{"compound": "TiAgCuRu", "space_group": "P4mm", "method": "DFT (PBEsol)", "remark": "without LO-TO splitting", "maximum zone-center phonon frequency (no LO-TO splitting) [1/cm]": 275}
{"compound": "SnMoO4", "space_group": "P213", "method": "DFT (r2SCAN)", "density [g cm⁻³]": 4.70, "energy relative to competing phases [meV per atom]": 98, "E_coh per atom [eV per atom]": 5.27}
{"compound": "InYAl2N4", "space_group": "I-4", "method": "DFT (PBEsol)", "lowest zone-centre optic mode frequency (negative when imaginary) [1/cm]": 162.9, "average high-frequency dielectric constant": 6.244, "average κ_L at room temperature [W/m-K]": 21.08, "in-plane (⊥ c) lattice thermal conductivity at room temperature [W/m-K]": 21.65, "phonon thermal conductivity along the c-axis at room temperature [W/m-K]": 19.93, "orientation-averaged phonon thermal conductivity at room temperature for isotopically pure material [W/m-K]": 21.12}
{"compound": "ZrTaC2", "space_group": "P4/mmm", "method": "DFT (PBE)", "cell length a [Å]": 3.247, "c [Å]": 4.565}
{"compound": "CaRh2Ge2", "space_group": "I4/mmm", "method": "DFT-LDA", "theoretical energy band gap [eV]": 0.0}
{"compound": "La2GeI2", "space_group": "R-3m", "system": "temperature: 300, bands: hse06, carriers: holes, doping: 19", "method": "AMSET (r²SCAN's bands fitted to HSE06's, with spin-orbit coupling)", "fraction of hole scattering due to polar phonons in the pure crystal at room temperature [%]": 89, "1/τ_POP (holes, pure crystal, 300 K) [per ps]": 104.4, "p-type Seebeck coefficient S (10¹⁹ cm⁻³, 300 K, AMSET) [μV/K]": 312}
{"compound": "ScTaOs2", "space_group": "Fm-3m", "method": "DFT (PBE)", "total magnetic moment per atom [μ_B/atom]": 0.0}
{"compound": "ZrAuAl", "space_group": "F-43m", "method": "PET-OMAD, quasi-harmonic to first order (on a structure that the potential relaxed and DFT didn't)", "mean linear thermal expansivity at room temperature calculated with a machine-learned force field (MLFF) [10⁻⁶/K]": 7.0, "average coefficient of linear thermal expansion between 300 and 1000 K from a machine-learned interatomic potential [10⁻⁶/K]": 7.4, "MLIP-predicted mode-averaged Gruneisen parameter at room temperature": 1.39, "linear thermal expansion coefficient along the a axis at room temperature from a machine-learning potential [10⁻⁶/K]": 7.0, "linear thermal expansivity parallel to b at room temperature (machine-learned force field) [10⁻⁶/K]": 7.0, "MLIP-predicted c-axis CTE at room temperature [10⁻⁶/K]": 7.0}
{"compound": "tetragonal Mn2Sb", "space_group": "P4/nmm", "measured": "formation enthalpy -7.8 kcal/mol (298 K)", "method": "r²SCAN+rVV10", "formation energy [eV per atom]": -0.2}
{"compound": "L10 PdAu", "method": "DFT (PBEsol)", "average volume per atom [Å³ per atom]": 16}
{"compound": "SrCaPb", "space_group": "P63/mmc", "method": "DFT (r2SCAN)", "formation energy [eV per atom]": -0.7}
{"compound": "UAsP", "space_group": "P4/nmm", "method": "DFT (r2SCAN)", "energy released upon reaction with solid Fe [eV per atom]": 0.45, "mass of Fe taken up in step 1 relative to initial sample mass [%]": 12.2}
{"compound": "B2AsSb", "space_group": "R3m", "system": "uniaxially strained by -0.75% along [0001]", "method": "DFT (PBEsol)", "cell length a [Å]": 3.543, "c [Å]": 17.24, "density [g cm⁻³]": 5.800, "mean nearest-neighbour (NN) spacing [Å]": 2.107, "minimum first-shell distance around B [Å]": 2.043, "longest B–neighbour distance in the first coordination sphere [Å]": 2.257}
{"compound": "CsCl-type YMg", "measured": "shear modulus 26.8 GPa (Voigt average from measured stiffnesses), C11 53.3 GPa, C12 36.4 GPa", "method": "DFT (PBEsol)", "electronic DOS in a window of about ±0.2 eV centered on the Fermi energy [states/eV per atom]": 1.240, "average v_F [10⁵ m/s]": 2.918, "modulus of rigidity (Hill average) [GPa]": 21.50, "Young's modulus E in the Hill approximation [GPa]": 55.33, "elastic stiffness constant C11 [GPa]": 54.15, "elastic stiffness constant C12 [GPa]": 37.85}
{"compound": "LiAuSn", "space_group": "P63/mmc", "method": "DFT (PBEsol)", "lowest zone-centre optic mode frequency (negative when imaginary) [1/cm]": 31.16}
{"compound": "Mg2VB6", "space_group": "P6/mmm", "method": "DFT (r2SCAN)", "density [g cm⁻³]": 3.47, "E_coh per atom [eV per atom]": 5.39, "density of states at the Fermi level [per eV per atom]": 0.24}
{"compound": "Hf2RuC", "space_group": "P63/mmc", "method": "MACE-MPA-0 (machine-learned potential)", "remark": "without LO-TO splitting", "maximum zone-center phonon frequency (no LO-TO splitting) [1/cm]": 457}
{"compound": "InScAl2N4", "space_group": "R-3m", "method": "DFT (PBE)", "theoretical energy band gap [eV]": 1.5}
{"compound": "LiCu2As2", "space_group": "C2/m", "system": "spin-unpolarized", "method": "r²SCAN+rVV10", "density [g cm⁻³]": 5.82, "E_coh per atom [eV per atom]": 3.44, "density of states at the Fermi level [per eV per atom]": 0.24}
{"compound": "4H-SiC with beryllium doping of 10^17 cm⁻³ for a growth temperature of 1700 °C and an anion share of 1", "method": "VASP (PBEsol)", "acceptor energy level [eV]": 0.293, "supersaturation (μ − μ_sat) [eV]": -0.172}
{"compound": "HfNbS4", "space_group": "P2/m", "system": "2D sheet, 1 monolayer", "method": "rev-vdW-DF2", "cleavage energy E_cl [J m-2]": 0.4}
{"compound": "BeZnS2", "space_group": "P-4m2", "system": "-1.2% uniaxial strain along [100]", "method": "DFT (PBEsol)", "electron effective mass [m₀]": 0.40}
{"compound": "Nb3Au2", "space_group": "I4/mmm", "method": "DFT (PBE)", "density [g cm⁻³]": 12.46, "energy relative to competing phases [meV per atom]": -46, "E_coh per atom [eV per atom]": 5.58, "density of states at the Fermi level [per eV per atom]": 0.72}
{"compound": "La2Co2O3Se2", "space_group": "I4/mmm", "method": "DFT (r2SCAN)", "formation energy [eV per atom]": -2.2}
{"compound": "ordered Ge0.375Si0.625", "space_group": "Pmm2", "system": "(001) biaxial strain, ε = +2%", "method": "DFT (r2SCAN)", "E_strain [meV per atom]": 8.586, "avg. in-plane stress (+ = tension) [GPa]": 3.188}
{"compound": "CdPbS2", "space_group": "P-4m2", "system": "lattice fixed to that of CdHgS2", "method": "DFT-LDA", "electron effective mass [m₀]": 0.43}
{"compound": "Cs2BrCl5", "space_group": "P2/m", "method": "r²SCAN+rVV10", "formation energy [eV per atom]": -1.3}
{"compound": "NaCuSe", "space_group": "F-43m", "measured": "NaCuSe (P4/nmm): volume 19.11 Å³/atom (diffraction)", "method": "hybrid DFT (HSE06)", "average volume per atom [Å³ per atom]": 20}
{"compound": "Na3YCl6", "space_group": "R-3", "method": "r²SCAN+rVV10", "remark": "without LO-TO splitting", "maximum zone-center phonon frequency (no LO-TO splitting) [1/cm]": 267}
{"compound": "In2Al2P3As", "space_group": "R3m", "method": "LAK", "theoretical energy band gap [eV]": 2.1}
{"compound": "AuTeBr7", "space_group": "P-1", "method": "r²SCAN+rVV10", "density [g cm⁻³]": 4.97, "E_coh per atom [eV per atom]": 2.14}
{"compound": "HfTiS4", "space_group": "Pc", "method": "PBE0", "theoretical min. direct gap [eV]": 2.121}